{"formula": "K2PdS2", "sg": "Immm", "xc": "DFT-PBEsol", "lowest q = 0 optical phonon frequency ν_opt (minus sign if imaginary) [1/cm]": 88.44}
{"formula": "rhombohedral Hf₂GaC", "sg": "R3m", "xc": "DFT-PBEsol", "lowest q = 0 optical phonon frequency ν_opt (minus sign if imaginary) [1/cm]": 101.2, "phonon contribution to the basal-plane electrical resistivity at 300 K [micro-ohm cm]": 12.95, "phonon resistivity ρ_ph parallel to c at T = 300 K [micro-ohm cm]": 99.95, "λ_ep": 0.256, "electron mean free path at 300 K [nm]": 11.28}
{"formula": "zinc-blende SiGe", "case": "+2.25% [110] uniaxial strain, lateral dimensions fixed", "xc": "WC", "lowest q = 0 optical phonon frequency ν_opt (minus sign if imaginary) [1/cm]": 395.4}
{"formula": "tetragonal Ti₂PdNi₃Al₂", "sg": "P4̄m2", "case": "shear strain of +3% between the [001] and [100] directions", "xc": "PET-OMat-S (machine-learned potential)", "lowest q = 0 optical phonon frequency ν_opt (minus sign if imaginary) [1/cm]": 66.69}
{"formula": "Cu3C", "sg": "P6322", "xc": "MACE-MPA-0 (machine-learned potential)", "lowest q = 0 optical phonon frequency ν_opt (minus sign if imaginary) [1/cm]": 83.48}
{"formula": "tetragonal AgCuZn₄", "sg": "P4/mmm", "xc": "MACE-MPA-0 (machine-learned potential)", "lowest q = 0 optical phonon frequency ν_opt (minus sign if imaginary) [1/cm]": 84.92}
{"formula": "triclinic YVS₄", "sg": "P1̄", "xc": "rVV10", "lowest q = 0 optical phonon frequency ν_opt (minus sign if imaginary) [1/cm]": 76.00}
{"formula": "Ti6InGa", "sg": "P-6m2", "case": "on the lattice of Ti6InBi", "xc": "MACE-MPA-0 (machine-learned potential)", "lowest q = 0 optical phonon frequency ν_opt (minus sign if imaginary) [1/cm]": 89.46}
{"formula": "TeO2", "sg": "C2", "case": "+3% biaxial strain in the (100) plane", "experiment": "unstrained TeO2 (alpha, tetragonal paratellurite, P41212): electronic permittivity 5.38 (single crystal, along c, 300 K, FT-IR reflectance); unstrained TeO2 (amorphous): refractive index 2.2 (at 589 nm)", "xc": "DFT (r2SCAN)", "lowest q = 0 optical phonon frequency ν_opt (minus sign if imaginary) [1/cm]": 93.86, "mean electronic dielectric constant ε_∞": 4.439, "mean long-wavelength refractive index": 2.107}
{"formula": "monoclinic Ge₃P₂As", "sg": "C2/m", "xc": "DFT-PBEsol", "lowest q = 0 optical phonon frequency ν_opt (minus sign if imaginary) [1/cm]": 60.17}
{"formula": "monoclinic Pd₆AgAu₃Sb₂", "sg": "Cm", "xc": "PET-MAD-S 1.6 (machine-learned potential)", "lowest q = 0 optical phonon frequency ν_opt (minus sign if imaginary) [1/cm]": 42.24}
{"formula": "monoclinic C₂₂H₈NiO₆S₁₂", "sg": "P2₁/c", "xc": "r2SCAN+D3(BJ)", "lowest q = 0 optical phonon frequency ν_opt (minus sign if imaginary) [1/cm]": 11.13}
{"formula": "SbVO4", "sg": "I41/amd", "xc": "DFT-PBEsol", "lowest q = 0 optical phonon frequency ν_opt (minus sign if imaginary) [1/cm]": -120.0}
{"formula": "monoclinic SrCuInSe₃", "sg": "P2₁/m", "xc": "DFT-PBEsol", "lowest q = 0 optical phonon frequency ν_opt (minus sign if imaginary) [1/cm]": 41.03, "lattice thermal conductivity (κ_xx + κ_yy + κ_zz)/3 at 300 K [W m-1 K-1]": 1.352, "mean κ_lat of the monoisotopic crystal at T = 300 K [W m-1 K-1]": 1.355}
{"formula": "orthorhombic TaNbCo₃Ni₃", "sg": "Amm2", "xc": "DFT-PBEsol", "lowest q = 0 optical phonon frequency ν_opt (minus sign if imaginary) [1/cm]": 115.7}
{"formula": "rhombohedral SrBi₂HfO₆", "sg": "R3", "case": "pressure: 4 GPa", "xc": "r2SCAN+D3(BJ)", "lowest q = 0 optical phonon frequency ν_opt (minus sign if imaginary) [1/cm]": 83.47, "mean electronic dielectric constant ε_∞": 5.255, "mean long-wavelength refractive index": 2.292, "extraordinary minus ordinary refractive index": -0.084}
{"formula": "tetragonal Cs₅AgO₂Te", "sg": "P4/mmm", "xc": "GAM", "lowest q = 0 optical phonon frequency ν_opt (minus sign if imaginary) [1/cm]": -59.82}
{"formula": "Ag4In3GaO8", "sg": "P-3m1", "xc": "DFT (r2SCAN)", "lowest q = 0 optical phonon frequency ν_opt (minus sign if imaginary) [1/cm]": 15.51, "lattice thermal conductivity (κ_xx + κ_yy + κ_zz)/3 at 300 K [W m-1 K-1]": 9.926, "lattice contribution to the thermal conductivity normal to the c axis at 300 K [W m-1 K-1]": 8.774, "κ_L along the c axis at 300 K [W m-1 K-1]": 12.23, "mean κ_lat of the monoisotopic crystal at T = 300 K [W m-1 K-1]": 9.984}
{"formula": "rhombohedral Ba₃La₃InO₉", "sg": "R3", "xc": "SevenNet-l3i5 (machine-learned potential)", "lowest q = 0 optical phonon frequency ν_opt (minus sign if imaginary) [1/cm]": 51.49}
{"formula": "Zn2GeTe4", "sg": "I-42m", "case": "-1.5% uniaxial strain along [100]", "xc": "MACE-MPA-0+D3(BJ) (machine-learned potential)", "lowest q = 0 optical phonon frequency ν_opt (minus sign if imaginary) [1/cm]": 51.25}
{"formula": "SrBi2O6", "sg": "P-31m", "case": "at 12 GPa", "xc": "DFT (r2SCAN)", "lowest q = 0 optical phonon frequency ν_opt (minus sign if imaginary) [1/cm]": 69.09, "mean electronic dielectric constant ε_∞": 4.156, "mean long-wavelength refractive index": 2.038, "extraordinary minus ordinary refractive index": -0.260}
{"formula": "monoclinic KSnFI₂", "sg": "P2₁/m", "xc": "rVV10", "lowest q = 0 optical phonon frequency ν_opt (minus sign if imaginary) [1/cm]": 32.63}
{"formula": "tetragonal magnesium selenide (MgSe)", "sg": "P4₂/mnm", "xc": "PET-OMat-S (machine-learned potential)", "lowest q = 0 optical phonon frequency ν_opt (minus sign if imaginary) [1/cm]": 27.59}
{"formula": "hexagonal Mg₃YZn₃", "sg": "P6₃/m", "xc": "DFT-PBEsol", "lowest q = 0 optical phonon frequency ν_opt (minus sign if imaginary) [1/cm]": 26.60}